First-principles data

We ran r2SCAN on tetragonal intermetallic ScPdZn [I4mm, tetragonal] and found that its Re εr at 633 nm wavelength is 5.6 and its imaginary part of the dielectric function at 633 nm is 16.
When CoC34O4 [R-3m] is calculated with r2SCAN+rVV10, the electron effective mass for density of states calculations is 5.4 m0, the conduction band effective density of states Nc at 300 K is 3.1e+20 cm⁻³, the energy separation to the next conduction band is 0.00 eV, the effective mass of a hole (m*h) is 1.3 m0, the valence band DOS mass is 2.2 m0 and the effective density of states for holes at T = 300 K is 8.3e+19 cm⁻³.
We ran r2SCAN+rVV10 with HSE06 band edges on the rhombohedral MgCN2 (01-12)/cubic CaO (100) heterojunction and found that its Ev(film) - Ev(substrate) is 0.188 eV and its Ec(film) - Ec(substrate) is -0.0971 eV.
We ran r2SCAN, corrected for spin-orbit coupling on LaSbS2Br2 [P21/c] and found that its theoretical band gap is 2.5 eV.
We ran PBEsol on Ba4MgZn [P4/mmm] and found that its lowest zone-centre optic mode frequency (negative when imaginary) is 28.74 cm^-1.
We ran HSE06 on tetragonal Ga7N2P5 [I-4m2, tetragonal] (+1.5% uniaxial strain along [001]) and found that its theoretical minimum direct energy gap is 1.138 eV.
We ran r2SCAN on La2TiAu3Al4 [P-4m2] and found that its average La Bader charge is 1.53 e, its average Ti Bader charge is 0.88 e, its average Au Bader charge is -2.70 e and its average Al Bader charge is 1.04 e.
When monoclinic lithium cadmium uranium selenide (Li2CdUSe4) [P2/m, monoclinic] is calculated with r2SCAN, the effective density of states for holes at T = 300 K is 1.4e+20 cm⁻³, the valence-band separation Ev1 − Ev2 within the VBM spin channel is 0.43 eV and the depth of the opposite-spin valence-band top below the VBM is 0.87 eV.
We ran PBEsol on orthorhombic ordered Si0.5Sn0.5 [Iba2, orthorhombic] and found that its average DOS within approximately ±0.2 eV of the Fermi level is 0.227 states/eV per atom.
When hexagonal tantalum molybdenum silicide (TaMoSi) [P-62m, hexagonal] is calculated with AM05, the average DOS within approximately ±0.2 eV of the Fermi level is 0.352 states/eV per atom.
We ran r2SCAN shifted to the HSE06 gap on orthorhombic Sr2SiO4 (strontium orthosilicate) [Fddd, orthorhombic] and found that its refractive index at 589 nm for light polarized along a is 1.70, its real part of the refractive index for E ∥ b at 589 nm is 1.70 and its refractive index nc at 589 nm is 1.69. Experiment gives Sr2SiO4 (P21/c) a refractive index of 1.722 (at 656 nm, least principal value, dispersion immersion method) and a refractive index of 1.756 (at 589 nm, greatest principal value, immersion).
When orthorhombic ordered Sr0.5Ca0.5TiO3 [Imm2, orthorhombic] is calculated with HSE06, the lowest zone-centre optic mode frequency (negative when imaginary) is -80.69 cm^-1.